Experimental results

In the laboratory, Ga2P3H11O13 (P21, Z = 2, 293 K, diffraction) shows a volume of the conventional unit cell of 580 Å³.
According to lab measurements, Ca (α, Fm-3m, 4 atoms per cell, 299 K) has a volume of the conventional unit cell of 174 Å³.
In the laboratory, PrOs4Sb12 (filled skutterudite, Im-3, 34 atoms per cell) shows a volume of the conventional unit cell of 804 Å³.
According to lab measurements, C8H20AuF6N4P (C2/m, 80 atoms per cell, 90 K, diffraction) has a volume of the conventional unit cell of 752 Å³.
In the laboratory, NiO (rock-salt, Fm-3m, 8 atoms per cell, cubic phase, stated for above the Neel temperature) shows a volume of the conventional unit cell of 73 Å³.
In the laboratory, Sr2Cu3(ClO2)2 (I4/mmm, Z = 2) shows a volume of the conventional unit cell of 373 Å³.
According to lab measurements, Re2N (P63/mmc, 6 atoms per cell) has a volume of the conventional unit cell of 69 Å³.
According to lab measurements, Cs (cI2, Im-3m, 2 atoms per cell, 298 K) has a volume of the conventional unit cell of 232 Å³.
In the laboratory, Al6C3N2 (R-3m, hexagonal axes, Z = 3, X-ray diffraction) shows a volume of the conventional unit cell of 366 Å³.
In the laboratory, Sc3As2 (Pnma, 20 atoms per cell, diffraction) shows a volume of the conventional unit cell of 410 Å³.
According to lab measurements, Gd3BWO9 (hexagonal, P63, Z = 2, 300 K, powder XRD) has a volume of the conventional unit cell of 343 Å³.
In the laboratory, La2NiO4 (Cmce, Z = 4, diffraction) shows a volume of the conventional unit cell of 376 Å³.
According to lab measurements, TlMnF3 (Pm-3m, Z = 1, 293 K, powder X-ray diffraction) has a volume of the conventional unit cell of 77 Å³.
According to lab measurements, LiPd (Pm-3m, 2 atoms per cell, diffraction) has a volume of the conventional unit cell of 27 Å³.
According to lab measurements, CsAsH2O4 (Fdd2, Z = 8, diffraction) has a volume of the conventional unit cell of 1010 Å³.
In the laboratory, KBa4Bi3O (I4/mcm, 36 atoms per cell, single crystal, single-crystal X-ray diffraction) shows a volume of the conventional unit cell of 1340 Å³.